DFT results

Within PBEsol+DMFT, Co8Au in I4/mmm is found to have a coefficient of the T-linear term in the electronic heat capacity of 151.02 mJ/(mol K²).

Zn2SbTi3O8 in No. 166 (under biaxial strain of +2% in the (10-10) plane, other dimensions fixed) was studied in PBEsol+DMFT, where its coefficient of the T-linear term in the electronic heat capacity equals 23.87 mJ/(mol K²).

Within PBEsol+DMFT, La3Pt2NiSn3 in P-62m is found to have a coefficient of the T-linear term in the electronic heat capacity of 8.199 mJ/(mol K²).

CuNi3S4 in No. 215 was studied in PBEsol+DMFT, where its coefficient of the T-linear term in the electronic heat capacity equals 18.928 mJ/(mol K²).

Within PBEsol+DMFT, a (0001)-oriented film of Cr3N2 (ca. 7 Å thick, outermost nitrogen exchanged for oxygen) is found to have a coefficient of the T-linear term in the electronic heat capacity of 24.790 mJ/(mol K²).

Within PBEsol+DMFT, W2VSe4Te2 in No. 156 ((0001)-plane biaxial strain: -2%) is found to have a coefficient of the T-linear term in the electronic heat capacity of 34.785 mJ/(mol K²).

Sc2Ni3Si in P63/mmc was studied in PBEsol+DMFT, where its coefficient of the T-linear term in the electronic heat capacity equals 8.670 mJ/(mol K²).

Within PBEsol+DMFT, a (100)-oriented lanthanum cobalt oxyphosphide surface (LaCoPO) in No. 129 (7.8 Å thick film) is found to have a coefficient of the T-linear term in the electronic heat capacity of 5.132 mJ/(mol K²).

Within PBEsol+DMFT, Cu3Au-type Ni3In (uniaxial strain ∥ [001]: -1.2%) is found to have a coefficient of the T-linear term in the electronic heat capacity of 26.016 mJ/(mol K²). Experiment gives Ni3In (P63/mmc) a Sommerfeld coefficient of 51.6 mJ/(mol K²) (with the phonons' share taken from Ni₃Sn, at a low temperature, from the heat capacity, on a sintered polycrystal).

Within PBEsol+DMFT, Zr2Ti2PbP in I4mm is found to have a coefficient of the T-linear term in the electronic heat capacity of 14.682 mJ/(mol K²).

Within PBEsol+DMFT, CsCl-type ruthenium monosilicide (RuSi) is found to have a coefficient of the T-linear term in the electronic heat capacity of 0.470 mJ/(mol K²).

CrMoPt4 in No. 123 was studied in PBEsol+DMFT, where its coefficient of the T-linear term in the electronic heat capacity equals 21.744 mJ/(mol K²).

Within PBEsol+DMFT, LiMoPO in No. 51 ((100)-plane biaxial strain: -1.2%) is found to have a coefficient of the T-linear term in the electronic heat capacity of 13.200 mJ/(mol K²).

titanium monoselenide (TiSe) in No. 187 was studied in PBEsol+DMFT, where its coefficient of the T-linear term in the electronic heat capacity equals 1.008 mJ/(mol K²).

Co5Pt2 in C2/m was studied in PBEsol+DMFT, where its coefficient of the T-linear term in the electronic heat capacity equals 105.21 mJ/(mol K²).

Mg4IrNiIn2 in No. 187 (lattice fixed to that of Mg4IrPtIn2) was studied in PBEsol+DMFT, where its coefficient of the T-linear term in the electronic heat capacity equals 11.456 mJ/(mol K²).

Within PBEsol+DMFT, Ta2VCo in No. 71 is found to have a coefficient of the T-linear term in the electronic heat capacity of 12.604 mJ/(mol K²).

Sc4TiSb5 in No. 139 was studied in PBEsol+DMFT, where its coefficient of the T-linear term in the electronic heat capacity equals 10.23 mJ/(mol K²).

Within PBEsol+DMFT, TiAl2 in No. 141 ((001)-plane biaxial strain: -1.5%) is found to have a coefficient of the T-linear term in the electronic heat capacity of 2.463 mJ/(mol K²).

Within PBEsol+DMFT, ScRh3B2 in P6/mmm is found to have a coefficient of the T-linear term in the electronic heat capacity of 5.370 mJ/(mol K²).

Within PBEsol+DMFT, TiVN in P4/nmm is found to have a coefficient of the T-linear term in the electronic heat capacity of 4.632 mJ/(mol K²).

Rh3CoGa4 in No. 123 was studied in PBEsol+DMFT, where its coefficient of the T-linear term in the electronic heat capacity equals 10.912 mJ/(mol K²).

Within PBEsol+DMFT, VFe4S4 in No. 87 is found to have a coefficient of the T-linear term in the electronic heat capacity of 67.014 mJ/(mol K²).

Within PBEsol+DMFT, V3SnGe5 in No. 5 is found to have a coefficient of the T-linear term in the electronic heat capacity of 25.794 mJ/(mol K²).

Within PBEsol+DMFT, Ni5Au2Sb in No. 139 (lattice fixed to that of Ni5Mn2Sb) is found to have a coefficient of the T-linear term in the electronic heat capacity of 20.328 mJ/(mol K²).

BaRuIrGe2 in No. 119 was studied in PBEsol+DMFT, where its coefficient of the T-linear term in the electronic heat capacity equals 4.735 mJ/(mol K²).

Pt2Ni2CuRu3 in No. 69 ((001)-plane biaxial strain: +1%) was studied in PBEsol+DMFT, where its coefficient of the T-linear term in the electronic heat capacity equals 44.792 mJ/(mol K²).

Within PBEsol+DMFT, a (001)-oriented Rh2Pt3 surface in No. 139 (9.7 Å thick film) is found to have a coefficient of the T-linear term in the electronic heat capacity of 28.560 mJ/(mol K²).

ZrPdAuIn in No. 216 ((111)-plane biaxial strain: +2%) was studied in PBEsol+DMFT, where its coefficient of the T-linear term in the electronic heat capacity equals 3.700 mJ/(mol K²).

HfPtVS6 in No. 163 was studied in PBEsol+DMFT, where its coefficient of the T-linear term in the electronic heat capacity equals 54.126 mJ/(mol K²).

Within PBEsol+DMFT, a (001)-oriented NiAuSn2 surface in No. 59 (9.0 Å thick film) is found to have a coefficient of the T-linear term in the electronic heat capacity of 5.788 mJ/(mol K²).

Within PBEsol+DMFT, Zr3Ti2VPd2 in No. 5 is found to have a coefficient of the T-linear term in the electronic heat capacity of 30.896 mJ/(mol K²).